Computed values

At the r2SCAN+rVV10 level, NbSiBr7Cl (C2/m) shows a density of 3.54 g/cm³, an energy above competing phases of 38 meV/atom and a cohesive energy of 3.34 eV/atom. At the DFT-PBEsol level, HfNbC2 (hafnium niobium carbide) (P4/mmm) shows a density of 10.60 g/cm³, a mean distance to the nearest neighbour of 2.254 Å, a lattice constant a of 3.204 Å, a lattice constant c of 4.508 Å and a mean distance from the Nb site to its 6 nearest neighbours of 2.261 Å. At the DFT (r2SCAN) level, CaHfO3 (calcium hafnium oxide) (R3c) shows a density of 6.81 g/cm³, an energy above competing phases of 16 meV/atom and a cohesive energy of 7.03 eV/atom. At the DFT (r2SCAN) level, NaCo4Se4 (Cmmm) shows a density of 5.02 g/cm³, an energy above competing phases of 70 meV/atom, a cohesive energy of 3.73 eV/atom and a states at Fermi level of 0.40 per eV per atom. At the r2SCAN+rVV10 level, GeAsTe (R-3m) shows a density of 5.93 g/cm³, an energy above competing phases of 20 meV/atom, a cohesive energy of 3.24 eV/atom and a states at Fermi level of 0.06 per eV per atom. At the DFT (r2SCAN) level, Ag2BiSbS4 (R-3m) shows a density of 6.44 g/cm³, an energy above competing phases of 44 meV/atom and a cohesive energy of 3.05 eV/atom. Measurements on LaCu2 (P6/mmm) find a = 4.345, c = 3.819 Å (diffraction). According to DFT-PBEsol, intermetallic LaCu2 (P6/mmm) has a density of 7.434 g/cm³, a mean distance to the nearest neighbour of 2.679 Å, a lattice constant a of 4.276 Å, a lattice constant c of 3.753 Å and a mean distance from the Cu site to its 3 nearest neighbours of 2.469 Å. According to DFT (r2SCAN), IrTaO4 (iridium tantalum oxide) (I4_1md) has a density of 10.66 g/cm³, an energy above competing phases of 95 meV/atom and a cohesive energy of 6.47 eV/atom. According to DFT (r2SCAN), Y3PS3 (Pm-3m) has a density of 3.83 g/cm³, an energy above competing phases of 106 meV/atom and a cohesive energy of 5.67 eV/atom. According to DFT-PBEsol, CuAu-ordered AlGaAs2 has a density of 4.483 g/cm³, a mean distance to the nearest neighbour of 2.457 Å, a lattice constant a of 4.015 Å, a lattice constant c of 5.666 Å and a mean distance from the Al site to its 4 nearest neighbours of 2.457 Å. At the DFT (r2SCAN) level, Ti4HgInC2 (titanium mercury indium carbide) (P-6m2) shows a density of 7.36 g/cm³, an energy above competing phases of 2 meV/atom and a states at Fermi level of 0.42 per eV per atom. At the DFT (r2SCAN) level, intermetallic Ba2PdPt2 (Cmce) shows a density of 10.14 g/cm³, a cohesive energy of 4.72 eV/atom and a states at Fermi level of 0.252 per eV per atom. According to r2SCAN+rVV10, 3R-Lu2CCl2 has a density of 7.18 g/cm³, an energy above competing phases of -51 meV/atom and a cohesive energy of 5.78 eV/atom. At the r2SCAN+U level, NiMo2O7 (nickel molybdenum oxide) (R-3) shows a density of 3.34 g/cm³. At the r2SCAN+U level, CaFeO3 (calcium iron oxide) (R-3c) shows a density of 4.46 g/cm³ and a states at Fermi level of 0.11 per eV per atom. According to r2SCAN+U, CdVF4 (cadmium vanadium fluoride) (Cmmm) has a density of 4.77 g/cm³ and an energy above competing phases of 38 meV/atom.